At the MACE-MPA-0 (machine-learned potential) level, C2 Ge1 Mo1 (P3m1) (remark: without LO-TO splitting) shows a highest Γ-point phonon frequency of 655 cm-1.
At the DFT (r2SCAN) level, F12 Hg4 Ra1 (Im-3m) shows an electron occupation of the 5d subshell per mercury atom of 9.7, a mean energy of the filled mercury 5d states measured from the Fermi level of -4.66 eV, an electron occupation of the 2p subshell per fluorine atom of 5.7 and a mean energy of the filled fluorine 2p states measured from the Fermi level of -2.67 eV.
At the r2SCAN+U level, Ba3NpPu2O9 (P-3m1) shows a minimum Pu–O interatomic distance of 2.21 angstrom, a minimum Np–O interatomic distance of 2.22 angstrom and a minimum Ba–O interatomic distance of 3.12 angstrom.
At the r2SCAN+D3(BJ) level, Se10 Ti4 Zr1 (P-3m1) shows a heat of formation of -1.3 eV per atom.
According to DFT (r2SCAN), Al5 Mg1 Pt1 (P4/mmm) has a heat of formation of -0.4 eV per atom.
At the r2SCAN shifted to the HSE06 gap level, F6 Mg1 Pb1 (R-3) shows a n(0) of 1.51, an electronic part of the relative permittivity (ε_el) of 2.29, an index of refraction n for 589 nm light of 1.53, a static electronic birefringence of 0.001, an optical birefringence at 589 nm of 0.001 and a V_d of 46.
At the DFT (r2SCAN) level, a disordered solid solution of Ga0.733Ir0.267As (F-43m) shows a heat of formation of -0.2 eV per atom.
At the DFT (r2SCAN) level, Al2 Be1 O6 Si1 (Cmce) shows a heat of formation of -3.1 eV per atom.
At the DFT (r2SCAN) level, H5 Ru1 Y1 (Immm) shows an electron effective mass m_n* (density of states) of 3.4 m_0, an electron effective density of states (Nc) at 300 K of 1.5e+20 cm^-3, an energy distance from the lowest conduction band to the next of 1.79 eV, a valence-band hole effective mass of 1.5 m_0, a density-of-states mass m_d* for holes of 1.8 m_0 and an effective DOS N_v (T = 300 K) of 6.3e+19 cm^-3.
According to DFT (r2SCAN), Co1 Cr1 I6 (C2/c) has a mean atomic spin moment of cobalt including its induced spin density of 2.17 Bohr magnetons and a mean atomic spin moment of chromium including its induced spin density of 2.83 Bohr magnetons.
At the DFT (r2SCAN) level, Ti5H6 (Immm) shows an average Bader volume per Ti atom of 12.9 Å³ and an average Bader volume per H atom of 6.1 Å³.
At the DFT (r2SCAN) level, La2Au2SnGe (P3m1) shows a mean Bader effective charge Q_B of La of 1.62 e, a mean Bader effective charge Q_B of Au of -1.12 e, a mean Bader effective charge Q_B of Sn of -0.38 e and a mean Bader effective charge Q_B of Ge of -0.62 e.
At the DFT (r2SCAN) level, Ta1 Zn2 (P63/mmc) shows an a-axis thermal pressure coefficient at 300 K of 5.0 MPa/K, a ∂P_b/∂T at constant strain at 300 K of 5.0 MPa/K and a temperature derivative of thermal pressure in the c direction at 300 K of 5.3 MPa/K.
According to DFT (r2SCAN), Y4Cu2ZnAl (R-3m) has a CIELAB lightness of 73, a CIELAB a* (+ red, − green) of 1, a yellowness (b*) of 4 and a CIE 1976 a,b chroma of 4.
According to rVV10, Br2 Se2 Zr1 (C2/m) ((001) biaxial strain, ε = -2.4%) has an atomic volume of 27 Å3/atom.
According to rev-vdW-DF2, a niobium substitutional on hafnium (Nb_Hf) in Hf1 Sn1 Zr1 (P31m) (substitution level 1/9) has an electronic DOS in a window of about ±0.4 eV centered on the Fermi energy of 0.583 states/eV per atom.
According to r2SCANh, Ag2HgSnTe4 (I-4) has a magnetic moment per atom of 0.0 Bohr magnetons per atom.
According to a hybrid's calculation of manganese's light (HSE06 ΔSCF on r2SCAN+U's structure, scaled to measurement), B8 Cd1 O14 Sr1 (Pm) has a Mn²⁺ emission energy of 2.34 eV.
At the r2SCAN+U level, F6 Mn1 W1 (R-3) shows an atomic volume of 14 Å3/atom.
At the OFR2 level, Re2CoGa (F-43m) shows a heat of formation of 0.1 eV per atom.
At the r2SCAN+rVV10 level, As2 Ge1 Te5 (Pnma) (remark: without spin-orbit coupling) shows a computed band gap of 0.0 eV.
At the r2SCAN shifted to the HSE06 gap level, CsCO2N5 (C2/c) shows a n(0) of 1.71, an electronic part of the relative permittivity (ε_el) of 2.91, an index of refraction n for 589 nm light of 1.75, a static electronic birefringence of 0.197, an optical birefringence at 589 nm of 0.204 and a V_d of 23.
At the DFT (r2SCAN) level, S1 Se1 Zn2 (P3m1) shows an atomic volume of 21 Å3/atom.
At the HSE06 with spin–orbit coupling level, conduction electrons in orthorhombic K3SbS4 shows a peak relaxation-time-normalized power factor at 300 K of 5.5 ×10¹⁰ W/(m K² s), a peak relaxation-time-normalized power factor at 600 K of 9.9 ×10¹⁰ W/(m K² s) and a peak relaxation-time-normalized power factor at 900 K of 9.9 ×10¹⁰ W/(m K² s).